Computed values

| crystal | symmetry | case | theory | remark | result | measured |
|---|---|---|---|---|---|---|
| Al1 In4 Sb5 | R3m | - | PET-OMAD-S (machine-learned potential) | - | elastic stiffness coefficient c44 18.98 GPa; Voigt-Reuss-Hill Poisson ratio ν_VRH 0.281; calculated Vickers hardness (empirical relation) 3.262 GPa; isotropic aggregate VP 3.613 km/s; S-wave velocity of the polycrystalline material 1.994 km/s; Debye temperature (elastic) 205.2 K | - |
| Pa2CH2 | P-3m1 | - | r2SCAN | - | electric field gradient (EFG) Vzz at carbon nuclei -0.15 ×10²¹ V/m²; asymmetry parameter of the electric field gradient at C 0.00; electric field gradient (EFG) Vzz at hydrogen nuclei 0.04 ×10²¹ V/m² | - |
| thortveitite (scandium disilicate) | - | N_O center, 4i Wyckoff site with reduced coordinates (0.39, 0, 0.72) | r2SCAN with HSE06 band edges | further charges may be stable | zero-phonon energy for electron capture at a centre of charge 0 3.43 eV; reorganisation energy λ for electron capture by a centre of charge 0 1.42 eV; average phonon energy for electron capture in charge state 0 73 meV; lower bound on the HR factor for electron capture at charge 0 19.6; classical nonradiative multiphonon (NMP) barrier for electron capture in charge state 0 0.71 eV; luminescence band maximum for radiative capture of an electron by the defect with charge 0 2.01 eV | - |
| InVSe3 | P21/m | - | r2SCAN | - | average vanadium spin moment with its induced spin polarisation included 2 Bohr magnetons | - |
| BaAg3In4 | P4/mmm | - | r2SCAN+SOC | doubtful: it includes the strain energy of another functional's geometry | E_form -0.26 eV atom⁻¹ | - |
| EuGe2-type barium disilicide | - | -1.5% isotropic strain within the (10-10) plane | SevenNet-0 (machine-learned potential) | - | atomic volume 25.5 Å³ per atom | unstrained BaSi2 (P-3m1): volume = 25.20 Å³/atom (diffraction) |
| V2Sb(PO4)3 | C2/c | - | r2SCAN+U | - | b-axis hole mass mh,b 6.0 m₀; hole band mass in a direction inclined at 7° to [001] 7.3 m₀; hole effective mass mh* at 7° from the (100) normal 21 m₀ | - |
| A-lanthana | - | Si_La-N_O pair | HSE06 | - | metastable charge-state transition level (−1/0) referenced to the VBM 4.78 eV; metastable charge-state transition level (−1/0) under the CBM 0.53 eV; metastable charge-state transition level (−2/−1) referenced to the VBM 4.70 eV; metastable charge-state transition level (−2/−1) under the CBM 0.60 eV | - |
| FeSbO4 (iron(III) antimonate) | Cmmm | - | r2SCAN+U | - | vibrational free energy at 50 K 73 meV atom⁻¹; vibrational free energy at 100 K 72 meV atom⁻¹; vibrational free energy at 200 K 65 meV atom⁻¹; vibrational free energy at 298 K 52 meV atom⁻¹; vibrational free energy at 600 K -25 meV atom⁻¹; vibrational free energy at 1000 K -181 meV atom⁻¹ | - |
| r-boron monosulfide | R-3m | P_S center | DD-RSH-CAM | - | charge-state transition level (−1/0) referenced to the VBM 1.06 eV; charge-state transition level (−1/0) under the CBM 2.27 eV | - |
| Ge1 Ni4 Si1 | Pnma | - | r2SCAN | - | width of the hyperbolic region 0.00 eV; average interband contribution to Im(ε) in the 800–2500 nm range 34 | - |
| Al7 Nb2 Ni2 Ta1 | Cm | uniaxially strained by +3% along [010], zero transverse strain | HSE06 | - | computed band-gap energy 0.00 eV | - |
| Bi4 Mn1 S7 | C2/m | - | r2SCAN | - | hole effective mass mh* at 2° from [100] 0.72 m₀; b-axis hole mass mh,b 1.1 m₀; effective hole mass along a direction tilted 2° from the normal to the a–b plane 2.3 m₀ | - |
| Heusler Rh2NiSn(1 1 0) slab | - | t_film = 4.3 Å | HSE06 | - | average DOS within approximately ±0.2 eV of the Fermi level 0.261 states/eV per atom; spin polarization ratio near the Fermi energy 4.65 %; largest on-site spin moment 1.435 Bohr magnetons | - |
| ZnInGaO4 (indium gallium zinc oxide) | Cmcm | (0 1 0) face, terminated by 2 O, with ZnGa beneath | r2SCAN | - | Δz of surface O (positive away from the slab center) -0.03 Å | - |
| P2 Ru2 S1 Se1 | P-1 | m/n superlattice, m = 4, n = 4 | mTASK | - | hole effective mass (harmonic mean over directions) 0.582 m₀ | - |
| Au4 Sc1 Zn3 | P4/mmm | - | AM05 | - | E_form -0.42 eV atom⁻¹ | - |
| Cu4 Lu5 N20 Zr10 | C2/m | - | r2SCAN | the magnetic order is undecided | net spin moment 0.02 Bohr magnetons per atom | - |
| InRuO4 | P2/c | - | r2SCAN | - | E_form -1.37 eV atom⁻¹ | - |
| Bi1 Ca2 In1 O6 | P2_1/c | - | r2SCAN | without LO-TO splitting | maximum zone-center phonon frequency (no LO-TO splitting) 647 1/cm | - |
| B1 Cl2 O3 Rb1 Zn2 | R32 | temp. 300 K | r2SCAN | - | heat capacity at constant volume (Cv) 1.48 MJ/(m³ K) | - |
| Ca3 Si4 Y3 | Amm2 | - | r2SCAN | - | plasma frequency ωp 1.70 eV; rms band velocity at the Fermi level 2.42 ×10⁵ m/s; product of electrical resistivity ρ and carrier mean free path λ 43.6 ×10⁻¹⁶ Ω m²; ħω_p,min 1.26 eV; largest intraband plasma frequency 2.02 eV; ρ × λ (best axis) 32.0 ×10⁻¹⁶ Ω m² | - |
| Ba2 Bi4 Ce1 Mg2 | C2/m | - | r2SCAN+rVV10 | - | electric field gradient (EFG) Vzz at barium nuclei 1.04 ×10²¹ V/m²; asymmetry parameter of the electric field gradient at Ba 0.06; abs(CQ) for Ba 5.92 MHz; highest nuclear quadrupole resonance frequency of barium 2.96 MHz; electric field gradient (EFG) Vzz at magnesium nuclei 0.53 ×10²¹ V/m²; asymmetry parameter of the electric field gradient at Mg 0.60 | - |
| Cl5 Fr2 O1 W1 | I4mm | at p = 8 GPa | PBEsol | - | lowest Γ-point phonon frequency excluding acoustic modes (imaginary reported as negative) 50.26 1/cm | - |
| amorphous Nb0.39Si0.37Ge0.24O2.195 | - | - | r2SCAN+rVV10 | a learned potential made the glass; the cells have voids | electronic dielectric constant 2.96; static dielectric constant κ 8.31 | - |
| Mn3 Sn1 Zr2 | P6_3/mmc | - | r2SCAN | - | net spin moment 0.00 Bohr magnetons per atom | - |
| Ru2 V1 Zn1 | P4/mmm | under uniaxial strain of -1% in the [110] direction | vdW-DF-cx | - | atomic volume 13.2 Å³ per atom | - |
| O7 Sr1 V3(1 0 0) slab | Pnma | Sr-terminated, with 2 O, O and 2 V beneath | r2SCAN+U | - | local magnetic moment of the topmost V atoms 0.70 Bohr magnetons | - |
| Cr1 Ga1 Ge1 O6 | P4_2nm | temp. 600 K | r2SCAN+U | - | cutoff frequency for 50% of the phonon heat transport in 100 nm grains 121 1/cm; cutoff frequency for 90% of the phonon heat transport in 100 nm grains 297 1/cm | - |
| La2 O5 Te2 Zr2 | I4/mmm | - | r2SCAN+rVV10 | - | abs(CQ) for Zr 20.4 MHz; highest nuclear quadrupole resonance frequency of zirconium 6.11 MHz; electric field gradient (EFG) Vzz at tellurium nuclei 9.09 ×10²¹ V/m²; asymmetry parameter of the electric field gradient at Te 0.00 | - |
| O8 S2 Te1 | C2/m | electron carriers | r2SCAN + spin-orbit coupling | - | highest power factor normalised by the relaxation time at 300 K 5.0 ×10¹⁰ W/(m K² s); highest power factor normalised by the relaxation time at 600 K 14 ×10¹⁰ W/(m K² s); highest power factor normalised by the relaxation time at 900 K 24 ×10¹⁰ W/(m K² s) | - |
| B1 Nb1 Ta3(0 6 1) slab | Cmcm | - | r2SCAN+rVV10 | - | surface energy γ 3.21 J/m^2 | - |